Simulation summary

PBEsol predicts that Li2O (space group Pnma) has a V/N of 7.6 Å³ per atom. As measured, Li2O (Fm-3m) has a volume of 8.26 Å³/atom (diffraction). r2SCAN gives monoclinic Rh2PtGe4 (space group C2/m) an elastic constant C44 of 69.4 GPa, an elastic constant C55 of 86.5 GPa, an elastic constant C66 of 89.7 GPa, an elastic constant C15 of -16.1 GPa, an elastic constant C25 of -3.7 GPa and an elastic constant C35 of -6.0 GPa. r2SCAN predicts that tetragonal Mg2TiCo5B2 (space group P4/mbm) has a main component Vzz of the EFG tensor at Mg of 0.40 ×10²¹ V/m², an asymmetry parameter of the electric field gradient at Mg of 0.47, a magnitude of the Mg quadrupole coupling constant of 1.94 MHz, a highest zero-field quadrupole resonance frequency of the Mg nuclei of 0.561 MHz, a main component Vzz of the EFG tensor at Ti of -2.01 ×10²¹ V/m² and an asymmetry parameter of the electric field gradient at Ti of 0.00. r2SCAN+rVV10 gives non-crystalline aluminum zirconium oxide (Zr/(Al+Zr) = 0.05) (remark: a learned potential made the glass; this method failed its lab check; its conductivities tend to be low) an AF thermal conductivity at 100 K of 0.558 W/m·K, an AF thermal conductivity at 150 K of 0.898 W/m·K, an AF thermal conductivity at 200 K of 1.16 W/m·K, an AF thermal conductivity at 250 K of 1.36 W/m·K, an AF thermal conductivity at 400 K of 1.70 W/m·K and an AF thermal conductivity at 500 K of 1.81 W/m·K. r2SCAN+U gives MgV4O9 (space group P4/n) an electron effective mass in the ab plane of 9.8 m0 and a me*[001] of 38 m0. HSE06 predicts that the F_i–F_i pair in bixbyite indium oxide (space group Ia-3) (remark: F_i–F_i(0) can rearrange into a lower defect; F_i–F_i can rearrange into a lower defect) has a (0/1-) CTL above the VBM of 0.92 eV and a (0/1-) CTL below the CBM of 1.69 eV. r2SCAN+rVV10 predicts that Fm-3m Rh2P(110) on Pnma LaCrO3(100) (remark: this method failed a lab check: work of separation) has an interfacial work of separation of 1.52 J/m^2. r2SCAN+rVV10 gives rhombohedral TbHI2 (space group R3m) a main component Vzz of the EFG tensor at H of -0.38 ×10²¹ V/m², an asymmetry parameter of the electric field gradient at H of 0.00, a magnitude of the H quadrupole coupling constant of 0.027 MHz and a highest zero-field quadrupole resonance frequency of the H nuclei of 0.020 MHz. r2SCAN predicts that rhombohedral Ag2PtF6 (space group R-3) has a softest optical mode frequency at q = 0 (negative if unstable) of 46.21 cm^-1, a ⟨ε∞⟩ of 3.049, a long-wavelength index of refraction (isotropic average) of 1.746 and a Δn (ne − no) of -0.131. r2SCAN gives Sc4GeAsS2 (space group P2/m) (remark: metallic, and in good metals electrons carry most of the heat) a Pugh's ductility index (B/G) of 1.45, a speed of sound (longitudinal) of 6.45 km s⁻¹, a shear-wave speed cs of 3.87 km s⁻¹, a Debye sound velocity vD of 4.28 km s⁻¹, a characteristic Debye temperature Θ of 475 K and a minimum lattice contribution to the thermal conductivity of 1.1 W/m·K. r2SCAN+U gives trigonal Cs4Mo4(TeO4)(SO4)7 (space group P3) a calculated band gap including spin-orbit coupling of 2.34 eV. HSE06 predicts that a Si_Ga center in monoclinic Ga3AlN4 (space group Pm) (Wyck. 1b, frac. coords. 0.0 0.5 0.5) has a (1+/0) CTL below the CBM of 0.04 eV. r2SCAN predicts that monoclinic HgPdF4 (space group P21/c) has a calculated lowest direct bandgap of 1.06 eV and a calculated band gap including spin-orbit coupling of 0.95 eV. r2SCAN predicts that monoclinic Cu2Ga2TeSe3 (001) (space group C2) (outermost layer Se, subsurface Ga, from the bulk band edges) has an E_vac − E_CBM of 4.58 eV. LDA gives CaInO2I (space group C2/m) a calculated lowest direct band-gap energy E_dir of 2.000 eV. r2SCAN+rVV10 predicts that monoclinic HfSn2F8 (space group C2/m) has a ΔE_hull of 45 meV atom⁻¹, an E_coh per atom of 5.05 eV atom⁻¹, a theoretical density of 5.15 g cm⁻³ and a formation energy per atom including spin-orbit coupling of -3.154 eV atom⁻¹. r2SCAN+U predicts that triclinic CsNiOs2O8 (space group P-1) has a minimum Os–O interatomic distance of 1.75 Å, a minimum Ni–O interatomic distance of 2.01 Å and a minimum Cs–O interatomic distance of 3.13 Å. r2SCAN gives cubic ScNiZnAl (space group F-43m) an absorption cross section per particle volume (C_abs/V) for a small sphere immersed in water, 400 to 700 nm of 16 μm²/μm³ and an absorption cross section per particle volume (C_abs/V) for a small sphere immersed in water, 700 to 1350 nm of 4.8 μm²/μm³. r2SCAN gives rhombohedral KAl11O16F2 (0001) (space group R-3m) (alternative termination) (remark: may be polar) a γ_surf of 0.69 J/m^2. PBEsol gives monoclinic TaWV2C4 (space group P2/m) a softest optical mode frequency at q = 0 (negative if unstable) of -57.44 cm^-1. HSE06 predicts that an O_P center in monoclinic Ba2MgGa2P4 (space group C2/m) (atomic position 4i: 0.48, 0, 0.23) has a (1+/0) CTL above the VBM of 0.90 eV and a (1+/0) CTL below the CBM of 0.01 eV. r2SCAN gives orthorhombic Ni4AuZn3 (space group Pmma) a wavelength of the dip in reflectivity of 390 nm and a R_min at the reflectivity dip of 42 %. HSE06 gives monoclinic Cs2CuPuBr6 (space group C2/m) a calculated energy gap of 3.04 eV. r2SCAN predicts that orthorhombic chrome carbide (space group Pnma) has a bulk modulus B0 of 233 GPa. When it is measured, the bulk modulus is 292 GPa (powder, synchrotron XRD in a diamond anvil cell to 44.5 GPa). r2SCAN predicts that orthorhombic WTi3Si2Ge2 (space group Pmmm) has a V/N of 15.1 Å³ per atom. r2SCAN predicts that trigonal Cs2Pb2Si2O7 (space group P-3m1) has a hole eff. mass (ab plane) of 4.1 m0 and a m*h,∥c of 36 m0. r2SCAN predicts that wurtzite lithium chloride has a V/N of 20.4 Å³ per atom. Experiment gives LiCl (Fm-3m) a volume of 17.00 Å³/atom (diffraction). HSE06 + spin-orbit coupling predicts that the Zn0.0625Mg0.9375Se–ZnSe0.5Te0.5 heterointerface, strained to InP (001) has a barrier height for electrons going from the first layer to the second layer of -0.074 eV, a barrier height for holes going from the first layer to the second layer of -1.387 eV, a calculated bandgap of the first layer of 3.398 eV and a calculated bandgap of the second layer of 1.938 eV. r2SCAN+U gives rhombohedral BiCr3(BO3)4 (space group R32) (T/K = 600) a phonon frequency below which 50% of the heat is carried of 88 cm^-1 and a phonon frequency below which 90% of the heat is carried of 279 cm^-1. PBEsol predicts that B11 TiAu (110) has a γ_surf of 1.69 J/m^2. r2SCAN+U gives hexagonal ZrTi2O3 (space group P-62m) a net magnetic moment μ of 0.00 Bohr magnetons per atom. r2SCAN predicts that the Co impurity in Cu at T = 900 K has a free energy of grain boundary segregation of -0.098 eV, a strongest segregation energy of -0.074 eV and a misfit volume ΔV of 0.419 Å³.